Calculated properties

Calculations on Ti5TaAl2 (Pbam, orthorhombic) with DFT (r2SCAN) (remark: metallic, and in good metals electrons carry most of the heat) yield a Pugh ratio (K/G) of 1.84, a longitudinal acoustic velocity of 5.95 km/s, a shear wave velocity of 3.34 km/s, an average speed of sound of 3.72 km/s, a T_Debye of 434 K and an amorphous limit of the lattice thermal conductivity of 1.1 W m-1 K-1.
Calculations on NaCr2AmO8 (I-4m2) with DFT (r2SCAN) yield a Pugh ratio (K/G) of 2.55, a longitudinal acoustic velocity of 4.78 km/s, a shear wave velocity of 2.42 km/s, an average speed of sound of 2.72 km/s, a T_Debye of 337 K and an amorphous limit of the lattice thermal conductivity of 0.93 W m-1 K-1.
With DFT (r2SCAN), we obtain for NdAuAl (Pnma, orthorhombic) (remark: metallic, and in good metals electrons carry most of the heat) a Pugh ratio (K/G) of 2.30, a longitudinal acoustic velocity of 3.91 km/s, a shear wave velocity of 2.05 km/s, an average speed of sound of 2.29 km/s, a T_Debye of 243 K and an amorphous limit of the lattice thermal conductivity of 0.56 W m-1 K-1.
With DFT (r2SCAN), we obtain for Sr2Ag3Zn4Sn (P-4m2, tetragonal) (remark: metallic, and in good metals electrons carry most of the heat) a Pugh ratio (K/G) of 3.91, a longitudinal acoustic velocity of 3.42 km/s, a shear wave velocity of 1.49 km/s, an average speed of sound of 1.69 km/s, a T_Debye of 179 K and an amorphous limit of the lattice thermal conductivity of 0.45 W m-1 K-1.
With DFT (r2SCAN), we obtain for BaCd2Ge2 (I4/mmm) (remark: metallic, and in good metals electrons carry most of the heat) a Pugh ratio (K/G) of 1.90, a longitudinal acoustic velocity of 3.62 km/s, a shear wave velocity of 2.01 km/s, an average speed of sound of 2.24 km/s, a T_Debye of 228 K and an amorphous limit of the lattice thermal conductivity of 0.50 W m-1 K-1.
With r2SCAN+rVV10, we obtain for SnNb2Te4 (P2_1/c, monoclinic) a Pugh ratio (K/G) of 1.62, a longitudinal acoustic velocity of 3.15 km/s, a shear wave velocity of 1.83 km/s, an average speed of sound of 2.03 km/s, a T_Debye of 199 K and an amorphous limit of the lattice thermal conductivity of 0.41 W m-1 K-1.
Calculations on K3AuSe2 (R-3c, rhombohedral) with r2SCAN+rVV10 yield a Pugh ratio (K/G) of 2.48, a longitudinal acoustic velocity of 2.88 km/s, a shear wave velocity of 1.48 km/s, an average speed of sound of 1.65 km/s, a T_Debye of 152 K and an amorphous limit of the lattice thermal conductivity of 0.31 W m-1 K-1.
Calculations on dysprosium chromate (I4_122, tetragonal) with r2SCAN+U yield a Pugh ratio (K/G) of 2.76, a longitudinal acoustic velocity of 6.02 km/s, a shear wave velocity of 2.97 km/s, an average speed of sound of 3.34 km/s, a T_Debye of 421 K and an amorphous limit of the lattice thermal conductivity of 1.2 W m-1 K-1.
Calculations on Na2S2O6·2H2O (Pnma, orthorhombic) with DFT (r2SCAN) yield a Pugh ratio (K/G) of 1.65, a longitudinal acoustic velocity of 4.62 km/s, a shear wave velocity of 2.67 km/s, an average speed of sound of 2.97 km/s, a T_Debye of 394 K and an amorphous limit of the lattice thermal conductivity of 1.1 W m-1 K-1.
With DFT (r2SCAN), we obtain for TaPd5 (Cmmm, orthorhombic) (remark: metallic, and in good metals electrons carry most of the heat) a Pugh ratio (K/G) of 2.51, a longitudinal acoustic velocity of 4.86 km/s, a shear wave velocity of 2.48 km/s, an average speed of sound of 2.78 km/s, a T_Debye of 334 K and an amorphous limit of the lattice thermal conductivity of 0.89 W m-1 K-1.
Calculations on SrAgScTe3 (Cmcm, orthorhombic) with r2SCAN+rVV10 yield a Pugh ratio (K/G) of 2.24, a longitudinal acoustic velocity of 3.44 km/s, a shear wave velocity of 1.82 km/s, an average speed of sound of 2.03 km/s, a T_Debye of 198 K and an amorphous limit of the lattice thermal conductivity of 0.42 W m-1 K-1.
With DFT (r2SCAN), we obtain for EuPt2Si2 (P4/nmm) (remark: metallic, and in good metals electrons carry most of the heat) a Pugh ratio (K/G) of 3.41, a longitudinal acoustic velocity of 4.18 km/s, a shear wave velocity of 1.92 km/s, an average speed of sound of 2.16 km/s, a T_Debye of 246 K and an amorphous limit of the lattice thermal conductivity of 0.65 W m-1 K-1.
Calculations on V5Ru6Pt (Immm, orthorhombic) with DFT (r2SCAN) (remark: metallic, and in good metals electrons carry most of the heat) yield a Pugh ratio (K/G) of 2.80, a longitudinal acoustic velocity of 6.14 km/s, a shear wave velocity of 3.02 km/s, an average speed of sound of 3.39 km/s, a T_Debye of 423 K and an amorphous limit of the lattice thermal conductivity of 1.2 W m-1 K-1.
Calculations on SrLa2Sn9 (P4/mmm) with DFT (r2SCAN) (remark: metallic, and in good metals electrons carry most of the heat) yield a Pugh ratio (K/G) of 1.97, a longitudinal acoustic velocity of 3.58 km/s, a shear wave velocity of 1.97 km/s, an average speed of sound of 2.20 km/s, a T_Debye of 216 K and an amorphous limit of the lattice thermal conductivity of 0.46 W m-1 K-1.
Calculations on KVO2(SeO4)·3H2O (P2_1, monoclinic) with DFT (r2SCAN) yield a Pugh ratio (K/G) of 1.78, a longitudinal acoustic velocity of 4.51 km/s, a shear wave velocity of 2.55 km/s, an average speed of sound of 2.84 km/s, a T_Debye of 380 K and an amorphous limit of the lattice thermal conductivity of 1.1 W m-1 K-1.
With DFT (r2SCAN), we obtain for LaRh2Ga2 (I4/mmm, tetragonal) (remark: metallic, and in good metals electrons carry most of the heat) a Pugh ratio (K/G) of 2.34, a longitudinal acoustic velocity of 4.48 km/s, a shear wave velocity of 2.34 km/s, an average speed of sound of 2.62 km/s, a T_Debye of 293 K and an amorphous limit of the lattice thermal conductivity of 0.72 W m-1 K-1. As measured, LaRh2Ga2 (P4/nmm) has a Debye temperature of 220 K (polycrystal, calorimetric, relaxation calorimetry).
Calculations on HoCu2Ge2 (I4/mmm, tetragonal) with DFT (r2SCAN) (remark: metallic, and in good metals electrons carry most of the heat) yield a Pugh ratio (K/G) of 1.84, a longitudinal acoustic velocity of 4.71 km/s, a shear wave velocity of 2.65 km/s, an average speed of sound of 2.94 km/s, a T_Debye of 345 K and an amorphous limit of the lattice thermal conductivity of 0.86 W m-1 K-1.
Calculations on Y4Te3Se4 (C2/m, monoclinic) with r2SCAN+rVV10 yield a Pugh ratio (K/G) of 1.97, a longitudinal acoustic velocity of 3.98 km/s, a shear wave velocity of 2.19 km/s, an average speed of sound of 2.44 km/s, a T_Debye of 235 K and an amorphous limit of the lattice thermal conductivity of 0.49 W m-1 K-1.
With DFT (r2SCAN), we obtain for Sc2TaIr9 (P4/mmm, tetragonal) (remark: metallic, and in good metals electrons carry most of the heat) a Pugh ratio (K/G) of 1.88, a longitudinal acoustic velocity of 5.16 km/s, a shear wave velocity of 2.88 km/s, an average speed of sound of 3.20 km/s, a T_Debye of 387 K and an amorphous limit of the lattice thermal conductivity of 1.0 W m-1 K-1.
Calculations on HfPdGe (P2_1/m, monoclinic) with DFT (r2SCAN) (remark: metallic, and in good metals electrons carry most of the heat) yield a Pugh ratio (K/G) of 2.05, a longitudinal acoustic velocity of 4.86 km/s, a shear wave velocity of 2.65 km/s, an average speed of sound of 2.95 km/s, a T_Debye of 343 K and an amorphous limit of the lattice thermal conductivity of 0.86 W m-1 K-1.
With r2SCAN+rVV10, we obtain for C10H14LiN5O3 (P-1, triclinic) a Pugh ratio (K/G) of 2.35, a longitudinal acoustic velocity of 2.89 km/s, a shear wave velocity of 1.51 km/s, an average speed of sound of 1.69 km/s, a T_Debye of 234 K and an amorphous limit of the lattice thermal conductivity of 0.72 W m-1 K-1.
Calculations on CaV4O10 (Pmm2, orthorhombic) with r2SCAN+U yield a Pugh ratio (K/G) of 1.71, a longitudinal acoustic velocity of 5.62 km/s, a shear wave velocity of 3.22 km/s, an average speed of sound of 3.58 km/s, a T_Debye of 453 K and an amorphous limit of the lattice thermal conductivity of 1.2 W m-1 K-1.
With r2SCAN+U, we obtain for Mn3Cr2Sn(PO4)6 (P1, triclinic) a Pugh ratio (K/G) of 3.02, a longitudinal acoustic velocity of 7.42 km/s, a shear wave velocity of 3.56 km/s, an average speed of sound of 4.00 km/s, a T_Debye of 520 K and an amorphous limit of the lattice thermal conductivity of 1.5 W m-1 K-1.
Calculations on BaRhAl4 (Pmma) with DFT (r2SCAN) (remark: metallic, and in good metals electrons carry most of the heat) yield a Pugh ratio (K/G) of 1.47, a longitudinal acoustic velocity of 4.98 km/s, a shear wave velocity of 2.98 km/s, an average speed of sound of 3.29 km/s, a T_Debye of 352 K and an amorphous limit of the lattice thermal conductivity of 0.79 W m-1 K-1.
With DFT (r2SCAN), we obtain for SnTaS2 (P-6m2, hexagonal) (remark: metallic, and in good metals electrons carry most of the heat) a Pugh ratio (K/G) of 2.41, a longitudinal acoustic velocity of 4.15 km/s, a shear wave velocity of 2.15 km/s, an average speed of sound of 2.40 km/s, a T_Debye of 259 K and an amorphous limit of the lattice thermal conductivity of 0.62 W m-1 K-1. In experiments on SnTaS2 (P63/mmc), the Debye temperature is 229 K (polycrystal, calorimetric, T^3 term of the heat capacity).
With DFT (r2SCAN), we obtain for Zr4Cu3As8 (P-4m2) (remark: metallic, and in good metals electrons carry most of the heat) a Pugh ratio (K/G) of 2.05, a longitudinal acoustic velocity of 5.17 km/s, a shear wave velocity of 2.81 km/s, an average speed of sound of 3.14 km/s, a T_Debye of 358 K and an amorphous limit of the lattice thermal conductivity of 0.88 W m-1 K-1.
With DFT (r2SCAN), we obtain for praseodymium disilicide (I4_1/amd, tetragonal) (remark: metallic, and in good metals electrons carry most of the heat) a Pugh ratio (K/G) of 2.48, a longitudinal acoustic velocity of 5.01 km/s, a shear wave velocity of 2.57 km/s, an average speed of sound of 2.88 km/s, a T_Debye of 310 K and an amorphous limit of the lattice thermal conductivity of 0.74 W m-1 K-1.
With DFT (r2SCAN), we obtain for strontium scandate (Cmcm, orthorhombic) a Pugh ratio (K/G) of 1.80, a longitudinal acoustic velocity of 7.69 km/s, a shear wave velocity of 4.34 km/s, an average speed of sound of 4.83 km/s, a T_Debye of 618 K and an amorphous limit of the lattice thermal conductivity of 1.7 W m-1 K-1.
Calculations on CaZnP2O7 (P2_1/c, monoclinic) with DFT (r2SCAN) yield a Pugh ratio (K/G) of 1.87, a longitudinal acoustic velocity of 6.07 km/s, a shear wave velocity of 3.39 km/s, an average speed of sound of 3.78 km/s, a T_Debye of 492 K and an amorphous limit of the lattice thermal conductivity of 1.4 W m-1 K-1.
With r2SCAN+rVV10, we obtain for ZnIn2Se2S2 (C2, monoclinic) a Pugh ratio (K/G) of 1.96, a longitudinal acoustic velocity of 3.73 km/s, a shear wave velocity of 2.05 km/s, an average speed of sound of 2.29 km/s, a T_Debye of 232 K and an amorphous limit of the lattice thermal conductivity of 0.51 W m-1 K-1.
Calculations on Pd2AuIn2 (Cmc21) with DFT (r2SCAN) (remark: metallic, and in good metals electrons carry most of the heat) yield a Pugh ratio (K/G) of 4.13, a longitudinal acoustic velocity of 3.67 km/s, a shear wave velocity of 1.57 km/s, an average speed of sound of 1.77 km/s, a T_Debye of 201 K and an amorphous limit of the lattice thermal conductivity of 0.55 W m-1 K-1.
Calculations on LaPdAgSi2 (I-4m2, tetragonal) with DFT (r2SCAN) (remark: metallic, and in good metals electrons carry most of the heat) yield a Pugh ratio (K/G) of 1.98, a longitudinal acoustic velocity of 5.16 km/s, a shear wave velocity of 2.84 km/s, an average speed of sound of 3.16 km/s, a T_Debye of 353 K and an amorphous limit of the lattice thermal conductivity of 0.85 W m-1 K-1.